monoclinic Na3CuFe2O6 (space group C2/m) was studied in r2SCAN+U, where its volume per atom equals 10.4 Å³ per atom.
monoclinic LiFePO5 (space group C2/m) was studied in r2SCAN+U, where its volumetric mass density equals 3.23 g/cc and its formation energy with respect to competing phases equals 142 meV per atom.
NdNi2Si2 (space group I4/mmm) was studied in DFT-r2SCAN (remark: 4f moments left out), where its net magnetization equals 0.00 μB per atom.
Within DFT (LDA), zinc-blende ZnSe (space group F-43m) is found to have a hole effective mass (harmonic mean over directions) of 0.210 m0, a G_H of 30.95 GPa, an E_Hill of 81.18 GPa, a single-crystal elastic constant C11 of 97.29 GPa and a single-crystal elastic constant C12 of 59.03 GPa. Measurements on ZnSe (F-43m) find a hole mass of 0.6 m_e (zincblende), a shear modulus of 29.1 GPa, a Young's modulus of 67.2 GPa (cubic), a C11 of 85.9 GPa (295 K, ultrasonic pulse echo) and a C12 of 48.8 GPa (cubic, 293 K).
Ag7CuAs4O14Cl (space group Cc) was studied in DFT-r2SCAN, where its volumetric mass density equals 5.99 g/cc, its formation energy with respect to competing phases equals 10 meV per atom and its cohesive energy equals 3.71 eV per atom.
trigonal GeSi3 (space group P3m1) was studied in PET-OMAD-S (machine-learned potential), where its G_H equals 47.81 GPa, its E_Hill equals 120.1 GPa, its single-crystal elastic constant C11 equals 149.2 GPa, its single-crystal elastic constant C12 equals 54.89 GPa, its single-crystal elastic constant C13 equals 37.75 GPa and its single-crystal elastic constant C33 equals 180.1 GPa.
Within DFT (LDA), trigonal Al3PAs2 (space group P3m1) is found to have a mean clamped-ion dielectric constant of 9.156, a n_∞ (orientational average) of 3.026 and a signed birefringence (n_ε − n_ω) of -0.002.
trigonal CdSiTeO6 (space group P312) was studied in DFT-HSE06, where its net magnetization equals 0.00 μB per atom.
triclinic Ba5Al16S29 (space group P1) was studied in HSEsol, where its calculated band-gap energy equals 3.65 eV.
Pd (space group Fm-3m) (-2% biaxial strain in the (001) plane) was studied in MEAM (force field), where its energy difference ΔE with respect to the unstrained lattice equals 6.125 meV per atom and its average in-plane stress (tensile positive) equals -3.533 GPa.
Within DFT-PBEsol, tetragonal Cu2PdH2 (space group I4/mmm) (with the lattice vectors of Li2PdH2) is found to have a c-axis resistivity scaling figure of merit (ρ_0λ) of 32.04 10⁻¹⁶ Ω m².
Within PBEsol, fully quasi-harmonic, hexagonal Ca3Ag3TlP2 (space group P-62m) is found to have a full-QHA α_V/3 at 300 K (PBEsol) of 20.9 10⁻⁶/K.
Within r2SCAN+rVV10, orthorhombic Na2MgH4 (space group Cmce) is found to have a shear modulus μ of 24.5 GPa and a modulus of elasticity in tension of 58.8 GPa.
Within DFT-r2SCAN, tetragonal LiAgS (space group P4_2/ncm) is found to have a net magnetization of 0.00 μB per atom.
monoclinic CsRb2TlSe2 (space group P2_1/m) was studied in r2SCAN+rVV10, where its volumetric mass density equals 5.04 g/cc and its cohesive energy equals 2.79 eV per atom.
SnGe3 (space group P3m1) (+4.5% shear strain between [1-100] and [11-20]) was studied in PET-MAD-S 1.6 (machine-learned potential), where its energy difference ΔE with respect to the unstrained lattice equals 4.754 meV per atom and its σ_shear equals 1.361 GPa.